The electron affinity of strontium is 0.052 eV. The electron affinity of the oxygen atom is 1.46 eV. Helium has no positive electron affinity: its atomic anion is unbound. The electron affinity of the sulfur atom is 2.08 eV.